DFT (PBEsol) run on Na₂ZnGeTe₄ [No. 82] finished: volume = 33 Å^3/atom
PBEsol+D3 run on Cd₃Hg₂S₃Te₂ [No. 119] finished: volume = 28 Å^3/atom
BEEF-vdW run on Ir₅Ni [No. 123], (110) plane strained biaxially by -1% finished: volume = 14 Å^3/atom
r2SCAN meta-GGA run on PdSnTeSe₃ [No. 4], under uniaxial strain of +2% in the [010] direction finished: volume = 27 Å^3/atom
optB86b-vdW run on Nb₃WSe₈ [No. 6] finished: volume = 21 Å^3/atom
r²SCAN+U run on YCoW₂O₈ [No. 3] finished: volume = 12 Å^3/atom
r²SCAN+rVV10 run on Ba₅Sn₂Sb₆ [No. 55] finished: volume = 38 Å^3/atom
r2SCAN meta-GGA run on TiGa₃ [No. 139] finished: volume = 15 Å^3/atom
r2SCAN meta-GGA run on FeCoSi₂ [No. 11] finished: volume = 12 Å^3/atom
r2SCAN meta-GGA run on CsThPd₄Si₂P₂ [No. 123] finished: volume = 21 Å^3/atom
r2SCAN meta-GGA run on TaNbW₄ [No. 12] finished: volume = 16 Å^3/atom
r2SCAN meta-GGA run on Y₅BiS₄ [No. 12] finished: volume = 23 Å^3/atom
r2SCAN meta-GGA run on SrNiCuZn [No. 160] finished: volume = 20 Å^3/atom
r2SCAN meta-GGA run on CaPd₄Si₃ [No. 123] finished: volume = 17 Å^3/atom
PET-OMat-S (machine-learned potential) run on Mg₂Pd₂Zn [No. 71] finished: volume = 18 Å^3/atom
PET-OMATPES (a learned potential that was trained on r²SCAN), at its own relaxed structure and not DFT's run on delta-YH2 [Fm-3m] finished: volume = 12 Å^3/atom; vs experiment: volume = 11.71 Å³/atom (diffraction)
r²SCAN+rVV10 run on C₁₃H₁₃ClN₂O₂ [No. 4] finished: volume = 9 Å^3/atom
r²SCAN+rVV10 run on Ca₂MnSb₂ [No. 36] finished: volume = 29 Å^3/atom
r²SCAN+U run on Tl₂UBr₄F₂ [No. 12] finished: volume = 30 Å^3/atom
mBEEF run on LuTl₂InCl₆ [No. 146] finished: volume = 35 Å^3/atom
r2SCAN meta-GGA run on CaCl2-type PtO₂ finished: volume = 11 Å^3/atom
r²SCAN+rVV10 run on Rb2BaHg2S4 [C2/m] finished: volume = 30 Å^3/atom
r2SCAN meta-GGA run on Sc5Zr3 [Pmm2] finished: volume = 24 Å^3/atom
r²SCAN+U run on Cs₂InCrF₆ [No. 225] finished: volume = 19 Å^3/atom